{"compound": "Pt5AgP", "space_group": "P4/mmm", "method": "r²SCAN", "mass per unit volume [g/cm^3]": 17.04, "signed distance to the hull of all other phases (positive above) [meV/atom]": 22, "atomisation energy per atom [eV atom⁻¹]": 5.17, "DOS at the Fermi level [per eV per atom]": 0.72}
{"compound": "GeTeZr", "space_group": "P4/nmm", "measured": "volume 21.42 Å³/atom (diffraction)", "method": "r2SCAN+rVV10", "volume per atom [Å^3/atom]": 23}
{"compound": "NbBr2F2", "space_group": "I4/mmm", "method": "rev-vdW-DF2", "total magnetic moment per atom [μB/atom]": 0.0}
{"compound": "half-Heusler CoSbZr", "space_group": "F-43m", "measured": "linear thermal expansion coefficient 8.8 10⁻⁶/K (polycrystal, 96% dense, 300 to 1073 K, push-rod dilatometer)", "method": "r2SCAN, fully quasi-harmonic", "orientationally averaged coefficient of linear thermal expansion α_L at 300 K from fully quasiharmonic r²SCAN calculations [×10⁻⁶ K⁻¹]": 8.0}
{"compound": "InKSe2", "space_group": "P-4m2", "method": "WC", "lowest ω_opt(Γ) (< 0 if imaginary) [cm^-1]": 35.30}
{"compound": "InAlAsP", "space_group": "Pmm2", "method": "PBEsol", "electron effective mass [m_e]": 0.10}
{"compound": "Cs3Bi2Cl9", "space_group": "P-3m1", "method": "an optimally tuned hybrid (PBE-based, with a spin-orbit correction)", "calculated lowest direct band gap minus fundamental band gap from the optimally tuned hybrid [eV]": 0.16}
{"compound": "RuNiGe2", "space_group": "P4/mmm", "method": "PBEsol", "lowest ω_opt(Γ) (< 0 if imaginary) [cm^-1]": 105.2}
{"compound": "o-PSi", "system": "2D slab, 1 ML", "method": "PBEsol+D3", "surface ionization potential (IP) [eV]": 6.0}
{"compound": "antifluorite Li2S", "space_group": "Fm-3m", "system": "+1.5% biaxial strain in the (110) plane", "method": "PET-MAD-S 1.6 (machine-learned potential)", "lowest ω_opt(Γ) (< 0 if imaginary) [cm^-1]": 304.2}
{"compound": "HfS2", "system": "2D slab", "method": "LDA", "electron effective mass [m_e]": 0.39}
{"compound": "O3RhSr", "space_group": "Imma", "method": "r²SCAN", "mass per unit volume [g/cm^3]": 6.53, "signed distance to the hull of all other phases (positive above) [meV/atom]": 27, "atomisation energy per atom [eV atom⁻¹]": 4.98, "DOS at the Fermi level [per eV per atom]": 0.42}
{"compound": "BaNiSn3", "space_group": "I4mm", "method": "r²SCAN", "volume per atom [Å^3/atom]": 26}
{"compound": "WMoCSi", "space_group": "P3m1", "method": "PBEsol", "density of electronic states g(E) within roughly 0.4 eV on either side of the Fermi level [states/eV per atom]": 0.443}
{"compound": "AsIrTe", "space_group": "Pca2_1", "method": "r²SCAN", "total magnetic moment per atom [μB/atom]": 0.0}
{"compound": "CsHgO3Y", "space_group": "Cmcm", "system": "start: HSE06", "method": "derived from G0W0@HSE06", "ΔE_g (G₀W₀ − HSE06) [eV]": 0.90}